Simulation summary

B3 BeTe by r2SCAN -> static ε$_{r}$ 8.2
YTaN$_{2}$O (Ima2) by PBEsol -> static ε$_{r}$ 146.1
CsNdS$_{2}$ (P6$_{3}$/mmc) by r2SCAN and r2SCAN+rVV10 -> static ε$_{r}$ 12.1
Cs2NiO2 (I4/mmm) by r2SCAN+U+rVV10 and HSE06 -> static ε$_{r}$ 7.3
Ba$_{2}$LaSbO$_{6}$ (Fm-3m) by r2SCAN+D3(BJ) -> static ε$_{r}$ 34.1 [measured: Ba2LaSbO6 (R-3): static permittivity = 15.8 (polycrystal, resonant modes of a filled microwave cavity)]
K$_{2}$Mo$_{3}$O$_{10}$ (C2/c) by RPBE (remark: it relaxed far from the starting structure) -> static ε$_{r}$ 12.1 [measured: static permittivity = 5.6 (ceramic, microwave, sintered at 520 C)]
BaLa$_{2}$O$_{4}$ (Cmcm) by r2SCAN -> static ε$_{r}$ 27.8
CaFeOS (P6$_{3}$mc) by r2SCAN and HSE06 -> static ε$_{r}$ 11.2
ordered Cd$_{0.25}$Zn$_{0.75}$Te (R3m), +3% uniaxial strain along [11-20] by PBEsol (remark: doubtful) -> static ε$_{r}$ 12.0
CaZn$_{2}$SO$_{6}$ (R-3) by PBEsol -> static ε$_{r}$ 12.6
Ca$_{3}$CdO$_{4}$ (Pmmm), -1.5% biaxial strain in the (001) plane by r2SCAN+D3(BJ)-ATM -> static ε$_{r}$ 13.7
Sr3MgTa2O9 (P-3m1) by r2SCAN (remark: has imaginary modes) -> static ε$_{r}$ 42.5 [measured: static permittivity = 22 (perovskite, ceramic, microwave, 7 GHz)]
chalcopyrite MgSiP$_{2}$ by r2SCAN -> static ε$_{r}$ 10.1
Sr3OS2 (P-3m1) by PBEsol -> static ε$_{r}$ 16.9
Ca$_{6}$CoN$_{5}$ (P6$_{3}$/mcm) by r2SCAN and HSE06 -> static ε$_{r}$ 13.3
YSeF (P4/nmm) by PBEsol (remark: doubtful) -> static ε$_{r}$ 17.1
half-Heusler TaIrSn by PBEsol -> static ε$_{r}$ 26.8
Li$_{2}$LaAlO$_{4}$ (I-42m), +1.6% biaxial strain in the (110) plane by r2SCAN+D3(BJ) -> static ε$_{r}$ 13.6
LiTiNO (Pmmn) by r2SCAN (remark: doubtful) -> static ε$_{r}$ 146.4
Ba$_{2}$LaFeO$_{6}$ (Fm-3m) by r2SCAN+U and HSE06 -> static ε$_{r}$ 28.8
CrUO$_{4}$ (Pbcn) by r2SCAN+U and HSE06 -> static ε$_{r}$ 15.9
Na$_{2}$Li$_{2}$ZrO$_{4}$ (C2/m) by PBEsol -> static ε$_{r}$ 11.4
AgGeF5 (C2/c) by r2SCAN -> static ε$_{r}$ 5.8
K2NiF4-type Cs2CdCl4 (I4/mmm) by r2SCAN and r2SCAN+rVV10 -> static ε$_{r}$ 6.8
Rb$_{2}$PtC$_{2}$ (P-3m1) by r2SCAN -> static ε$_{r}$ 11.5
spinel CdCr$_{2}$S$_{4}$ by HSE06+D3 (remark: D3 may have made this false) -> static ε$_{r}$ 9.9 [measured: static permittivity = 9.79 (spinel, 300 K)]
Al$_{2}$Sn$_{2}$S$_{5}$ (Pna2$_{1}$) by r2SCAN -> static ε$_{r}$ 19.8
Y$_{4}$MgV$_{3}$O$_{12}$ (P-1) by r2SCAN+U and HSE06 -> static ε$_{r}$ 20.4
LiAgSc$_{2}$Te$_{4}$ (I-4) by PBEsol -> static ε$_{r}$ 9.7
Cu2GaBTe4 (I-4), -0.5% uniaxial strain along [100] by r2SCAN (remark: doubtful) -> static ε$_{r}$ 12.6
LiZnN (F-43m) by r2SCAN -> static ε$_{r}$ 14.6
Tb$_{3}$ONSe$_{2}$ (C2/m) by r2SCAN -> static ε$_{r}$ 15.0